Pb2SeTe (R-3m) was studied in HSEsol, where its computed band gap equals 0.90 eV. Measurements on PbSe0.5Te0.5 (alloy, Fm-3m) find a band gap of 0.3 eV (300 K, optical gap).
Within HLE17, MgHg₃S₂Se₂ (#35) is found to have a computed band gap of 0.87 eV.
Within HSE06, MgGaAlTe4 (I-4) is found to have a computed band gap of 2.25 eV.
W2Ru7Co (P3m1) was studied in v2-sregTM, where its computed band gap equals 0.00 eV.
Rb2GeBr4 (P21/m) was studied in HSE06, where its computed band gap equals 4.04 eV.
FeB-type lanthanum monosilicide (#62) (spin-unpolarized) was studied in r²SCAN, where its computed band gap equals 0.00 eV. Experimentally, LaSi (Pnma) has a band gap of 0 eV (metallic, no gap).
Within rVV10, Pt3TeS5 (Cm) (+3% uniaxial strain along [010], other dimensions held) is found to have a computed band gap of 0.00 eV.
Within HSE06, UY₂K₂S₆ (#12) is found to have a computed band gap of 2.75 eV.